DFT results

[DFT-r2SCAN] hexagonal SrCdOSe [P6_3mc]: formation enthalpy = -1.87 eV/atom
[DFT-PBEsol] monoclinic CsGaTe2 [C2/c]: formation enthalpy = -0.70 eV/atom
[r2SCAN+rVV10] Tl3LaTm2Te6 [C2/m]: formation enthalpy = -1.24 eV/atom
[r2SCAN+rVV10] GdNb6Cl18 [R-3]: formation enthalpy = -1.79 eV/atom
[r2SCAN+rVV10, corrected for spin-orbit coupling] orthorhombic calcium iridate [Cmcm]: formation enthalpy = -1.97 eV/atom
[DFT-r2SCAN] orthorhombic strontium chlorate [Fdd2]: formation enthalpy = -0.85 eV/atom [experiment: formation enthalpy -0.882 eV/atom (single crystal, 298 K)]
[SevenNet-0 (machine-learned potential)] Ti4FeNi3 [P4/mmm]: formation enthalpy = -0.44 eV/atom
[DFT-r2SCAN] cubic Sc2MgIn [Fm-3m]: formation enthalpy = -0.35 eV/atom
[DFT-r2SCAN] monoclinic Ba3Rh4In2 [C2/m]: formation enthalpy = -0.40 eV/atom
[r2SCAN+U] rhombohedral ordered Ba0.2Sr0.8O [R-3m]: formation enthalpy = -2.99 eV/atom
[SevenNet-l3i5 (machine-learned potential)] rhombohedral NbNi3 [R-3m]: formation enthalpy = -0.26 eV/atom [experiment: NbNi3 (Pmmn): formation enthalpy -127.2 kJ/mol (powder, calorimetry)]
[DFT-r2SCAN] tetragonal CeVAsO [P4/nmm]: formation enthalpy = -2.10 eV/atom
[r2SCAN+rVV10] PbY4Te3 [I4/mmm]: formation enthalpy = -1.42 eV/atom
[r2SCAN+rVV10] monoclinic Pt2SnO6 [C2/m]: formation enthalpy = -0.98 eV/atom
[DFT-r2SCAN] PdPS [Pca21]: formation enthalpy = -0.42 eV/atom
[HSE06+D3] cubic caesium aluminate [Fd-3m]: formation enthalpy = -2.71 eV/atom
[DFT-r2SCAN] C14 MgCo2 [P63/mmc]: formation enthalpy = 0.02 eV/atom
[DFT-r2SCAN] MnCoB2 [Pmc21]: formation enthalpy = -0.31 eV/atom
[DFT-PBEsol] Ag2Cu4Al [R3m]: formation enthalpy = 0.06 eV/atom
[DFT-r2SCAN] tetragonal ZrTi2Al2 [P4/mbm]: formation enthalpy = -0.36 eV/atom
[r2SCAN+rVV10] cubic Ti3Zn3N [Fd-3m]: formation enthalpy = -0.83 eV/atom
[r2SCAN+U] orthorhombic ZrV10O16 [C222]: formation enthalpy = -2.51 eV/atom
[DFT-HSE06] inverse Heusler Fe2CoSi [F-43m]: formation enthalpy = -0.21 eV/atom
[DFT-PBEsol] rhombohedral ScPdCu3Ni [R3m]: formation enthalpy = -0.37 eV/atom